Simulation summary

When ZrTiGe2O8 [I-4m2] (1 + 1 superlattice) is calculated with HSE, the formation enthalpy is -2.50 eV/atom.
When Cu2MnCl4 [Cmmm] is calculated with r2SCAN+U, the formation enthalpy is -0.99 eV/atom.
When Ba8As5I [I-4] is calculated with r2SCAN+rVV10, the formation enthalpy is -1.50 eV/atom.
We ran r²SCAN on GaTe [P-3m1] and found that its formation enthalpy is -0.43 eV/atom. Measurements on GaTe (C2/m) find a formation enthalpy of -78.8 kJ/mol, or -0.40835 eV/atom (298 K, calorimetry).
When Ti3PO2 [P-3m1] is calculated with r²SCAN, the formation enthalpy is -1.96 eV/atom.
We ran r2SCAN+rVV10 on NH4Zn4RhZr3F24 [#1] and found that its formation enthalpy is -2.81 eV/atom.
When LiMoO3 [#9] is calculated with r2SCAN+U, the formation enthalpy is -2.09 eV/atom.
We ran HSE on Ti2V2C3 [#166] and found that its formation enthalpy is -0.67 eV/atom.
When PdCu2Ag [#225] is calculated with r²SCAN, the formation enthalpy is -0.03 eV/atom.
We ran r2SCAN+rVV10 on GaCl3 [#162] and found that its formation enthalpy is -1.37 eV/atom. As measured, GaCl3 (C2/m) has a formation enthalpy of -525 kJ/mol (298 K, thermochemical tables).
When ScTiC2 [#194] is calculated with r²SCAN, the formation enthalpy is -0.73 eV/atom.
We ran revTPSS on TmPtAs [P-6m2] and found that its formation enthalpy is -1.19 eV/atom.
We ran WC on Ca2Mg3La [P4/mmm] (remark: doubtful: it includes the strain energy of another functional's geometry) and found that its formation enthalpy is -0.08 eV/atom.
When Cu3Sc3SeS5 [#157] is calculated with HSE (remark: doubtful: it includes the strain energy of another functional's geometry), the formation enthalpy is -1.23 eV/atom.
We ran r²SCAN on Al6SnO11 [#12] and found that its formation enthalpy is -2.97 eV/atom.
When BeAg2GeTe4 [#40] is calculated with r²SCAN, the formation enthalpy is -0.14 eV/atom.
We ran vdW-DF-C09 on Pb3Sc4O9 [#146] (remark: doubtful: it includes the strain energy of another functional's geometry) and found that its formation enthalpy is -2.84 eV/atom.
When Mg4PdZn2 [#166] is calculated with BEEF-vdW, the formation enthalpy is -0.24 eV/atom.
When BaCa3S4 [#65] is calculated with SevenNet-l3i5+D3(BJ) (machine-learned potential), the formation enthalpy is -2.25 eV/atom.
We ran r2SCAN+rVV10 on SiOCl2 [#2] and found that its formation enthalpy is -2.05 eV/atom.
We ran r²SCAN on K4P2O6·4H2O [#9] and found that its formation enthalpy is -1.70 eV/atom.
We ran rSCAN on AuAl6Si2 [#189] (remark: doubtful: it includes the strain energy of another functional's geometry) and found that its formation enthalpy is -0.01 eV/atom.
We ran HSE06+D3(BJ) on AsSbOS2 [#129] and found that its formation enthalpy is -0.35 eV/atom.
When TaGa2 [#180] is calculated with r²SCAN, the formation enthalpy is -0.04 eV/atom.